{"formula": "Ba₄Au₃Ge₂₀", "sg": "Pm-3n, cubic", "xc": "DFT-r2SCAN", "mean atomic volume [Å3/atom]": 24, "measured": "volume = 23.32 Å³/atom (diffraction)"}
{"formula": "Hf₂N₂Se", "sg": "P6₃/mmc, hexagonal", "xc": "PET-OMat-S (machine-learned potential)", "mean atomic volume [Å3/atom]": 15}
{"formula": "Nb2Pd3", "sg": "Immm", "case": "-1.5% uniaxial strain along [010]", "xc": "MACE-MPA-0 (machine-learned potential)", "mean atomic volume [Å3/atom]": 16}
{"formula": "Y4Sn5Ge", "sg": "C2/m", "xc": "PET-MAD-S 1.6 (machine-learned potential)", "mean atomic volume [Å3/atom]": 26}